DFT results

Compound & Space group & System & Functional & Remark & Average volume per atom [Å^3/atom] & experiment \\
\hline
C2N2 (oxalonitrile) & Pbca, no. 61 & biaxially strained by -2% in the (001) plane & rev-vdW-DF2 & - & 16.0 & - \\
W2Nd2O9 & P-1, no. 2 & - & GGA-PBEsol & - & 12.8 & W2Nd2O9 (P21/c): volume = 12.76 Å³/atom (290 K, diffraction) \\
AlIn4PAs4 & Cm, no. 8 & biaxially strained by +2% in the (001) plane & GGA-PBEsol & - & 27.0 & - \\
PdO2F5 & P1, no. 1 & at p = 1 GPa & r²SCAN+D3(BJ) & - & 11.9 & - \\
RhAu2Zn5 & I4/mmm & - & r²SCAN & - & 14.6 & - \\
Li2MgZnAs2 & P-4m2 & 1 + 1 superlattice & GGA-PBEsol & - & 18.2 & - \\
CdAgCuSiTe4 & I-4, no. 82 & - & PET-OMat-S (machine-learned potential) & - & 30.5 & - \\
Hf2MgSc8 & C2/m, no. 12 & - & r²SCAN & - & 24.2 & - \\
Ga2CaAs2 & R-3m, no. 166 & - & r²SCAN & - & 22.9 & - \\
CoMoP & Pnma, no. 62 & - & r²SCAN & - & 11.9 & - \\
Hf2RuAl3 & R-3m & - & r²SCAN & - & 16.7 & - \\
Al5Ti4 & I4/mmm, no. 139 & - & r²SCAN & - & 16.0 & - \\
MnCu8 & I4/mmm & - & HSE & not the ground state & 12.5 & - \\
SnPd2Ca & R-3m, no. 166 & - & r²SCAN & - & 21.3 & - \\
InScTe2 & P-3m1, no. 164 & 3/3 superlattice & PET-OMat-S (machine-learned potential) & - & 31.0 & - \\
NiZnCu2O5 & P1, no. 1 & - & r²SCAN+U & - & 10.9 & - \\